1. Rb$_2$CoF$_6$ (space group Fm$\bar{3}$m): MACE-MPA-0 (machine-learned potential) atomic volume 18.4 Å³ per atom; vs lab value: volume = 16.82 Å³/atom (diffraction)
2. Ba$_2$PdSn$_6$ (space group P$\bar{3}$m1): HSE electronic density of states near the Fermi level (within about 0.2 eV) 0.321 states/eV per atom
3. Na$_4$HgPt$_3$O$_8$ (space group C2/m): r²SCAN average atomic basin volume of sodium from Bader analysis 8.1 Å^3, average atomic basin volume of mercury from Bader analysis 19.9 Å^3, average atomic basin volume of platinum from Bader analysis 15.4 Å^3, average atomic basin volume of oxygen from Bader analysis 12.6 Å^3
4. TaNb3S8 (space group P-6m2): vdW-DF-cx net spin moment 0.00 μB/atom
5. Tl$_2$PuTe$_3$ (space group C2/m): r2SCAN+rVV10 mean net atomic charge of Tl from Bader analysis 0.46 e, mean net atomic charge of Pu from Bader analysis 1.59 e, mean net atomic charge of Te from Bader analysis -0.84 e
6. ordered Zr$_{0.5}$Ti$_{0.5}$Te$_2$ (space group P2/m), Mo-on-Zr substitution (MoZr), 1-in-4 replacement: r2SCAN+rVV10 electronic density of states near the Fermi level (within about 0.4 eV) 0.341 states/eV per atom, degree of spin polarisation around E$_F$ 11.44 %, M$_{tot}$ per cell 2.729 μB, largest local magnetic moment (spin contribution) 1.987 μB
7. YTlSe$_2$ (space group P6$_3$/mmc), +1% biaxial strain parallel to (0001): r²SCAN minimum optical phonon frequency ω$_{min}$ at the Γ point (imaginary modes negative) 32.95 cm⁻¹, relative permittivity ε$_r$ (electronic contribution, averaged over directions) 7.126, static refractive index n(0) averaged over directions 2.670, signed birefringence (n$_ε$ − n$_ω$) 0.121
8. In$_2$Al$_2$As$_3$Sb (space group R3m): GGA-PBEsol minimum optical phonon frequency ω$_{min}$ at the Γ point (imaginary modes negative) 28.88 cm⁻¹
9. Sr$_2$Ti$_7$O$_{16}$ (space group R$\bar{3}$), n-type carriers: HSE06 + SOC (remark: The electrons are so heavy that they may hop rather than move in bands, which the calculation assumes) thermopower S with 1e+18 carriers/cm³ at 300 K -817 μV/K, thermopower S with 1e+19 carriers/cm³ at 300 K -619 μV/K, thermopower S with 1e+20 carriers/cm³ at 300 K -420 μV/K, thermopower S with 1e+21 carriers/cm³ at 300 K -223 μV/K
10. ScGe$_3$ (space group Cmcm): r²SCAN elastic constant C$_{11}$ 157 GPa, elastic constant C$_{12}$ 42.2 GPa, elastic constant C$_{13}$ 58.1 GPa, elastic constant C$_{22}$ 152 GPa, elastic constant C$_{23}$ 50.0 GPa, elastic constant C$_{33}$ 170 GPa
11. KTlGa2Cl8 (space group R-3): r2SCAN+rVV10 formation energy -1.59 eV/atom
12. BiInTa$_2$O$_8$ (space group P$\bar{1}$): r²SCAN one-dimensional r.m.s. amplitude of vibration of bismuth atoms at 0 K 0.032 Å, one-dimensional r.m.s. amplitude of vibration of indium atoms at 0 K 0.033 Å, one-dimensional r.m.s. amplitude of vibration of tantalum atoms at 0 K 0.027 Å, one-dimensional r.m.s. amplitude of vibration of oxygen atoms at 0 K 0.056 Å
13. SbO$_2$F (space group Cc), C-on-O substitution (CO), on the 4a site, fractional coordinates 0.24, 0.38, 0.26: r2SCAN with HSE06 band edges (remark: further charges may be stable) 0–0 transition energy for hole capture starting from charge state +2 2.11 eV, Franck–Condon shift for hole capture at charge +2 1.03 eV, average phonon energy for hole capture in charge state +2 50 meV, Huang–Rhys factor (lower bound) for hole capture in the +2 charge state 20.5, classical hole capture barrier from the configuration coordinate diagram (initial charge +2) 0.28 eV, PL peak position for radiative hole capture by the +2 charge state 1.08 eV
14. Al$_2$Hf$_2$O$_7$ (space group C2/m): r²SCAN calculated minimum direct energy gap 4.282 eV
15. zinc-blende GaAs, As-vacancy-assisted migration of As-site P, charge state -1: RPA+ on HSE06's orbitals (remark: HSE06's own value at that k-point differs by 0.46 eV from that with the cell's usual sampling, so the defect's levels disperse or its state differs; The program warned of gap_may_close; this method missed its lab check) migration energy E$_m$ for 3D transport 2.38 eV
16. Ho3Ir2Ge3 (space group Cmcm): r²SCAN optical reflectivity R at 450 nm 43 %, optical reflectivity R at 550 nm 40 %, optical reflectivity R at 633 nm 47 %, optical reflectivity R at 650 nm 47 %
17. Bi$_2$ZnF$_{12}$ (space group P$\bar{1}$), (001) face, top layer F, then F and F, from the bulk band edges: r2SCAN+rVV10 surface ionization energy 10.87 eV
18. ScMnPdPt (space group Pmmm): r2SCAN + SOC magneto-crystalline anisotropy energy density K$_{MCA}$ 3.46 MJ/m³, MAE 1.4 meV per magnetic atom
19. C$_{21}$H$_{36}$O$_8$ (space group P1): r2SCAN+rVV10 average atomic basin volume of carbon from Bader analysis 7.6 Å^3, average atomic basin volume of hydrogen from Bader analysis 6.0 Å^3, average atomic basin volume of oxygen from Bader analysis 16.3 Å^3
20. Ni$_3$Pt$_2$ (space group I4/mmm): r²SCAN bulk modulus 230 GPa
21. BaVO$_2$(AsO$_4$) (space group P2$_1$/c): r²SCAN elastic constant C$_{11}$ 65.8 GPa, elastic constant C$_{12}$ 42.2 GPa, elastic constant C$_{13}$ 51.0 GPa, elastic constant C$_{22}$ 147 GPa, elastic constant C$_{23}$ 49.2 GPa, elastic constant C$_{33}$ 124 GPa
22. NaVMoO$_6$ (space group Cm): r²SCAN average atomic basin volume of sodium from Bader analysis 8.4 Å^3, average atomic basin volume of vanadium from Bader analysis 6.9 Å^3, average atomic basin volume of molybdenum from Bader analysis 9.2 Å^3, average atomic basin volume of oxygen from Bader analysis 15.2 Å^3
23. half-Heusler HfCoSb (space group F$\bar{4}$3m): B3LYP bulk modulus 141 GPa
24. Y$_2$BiGaS$_6$ (space group P2$_1$/m): r2SCAN+rVV10 shifted to the HSE06 gap refractive index at 589 nm in a direction 9° from the a axis 2.63, refractive index approximately perpendicular to (001) at a wavelength of 589 nm 2.68, refractive index at 589 nm for light polarized along b 2.78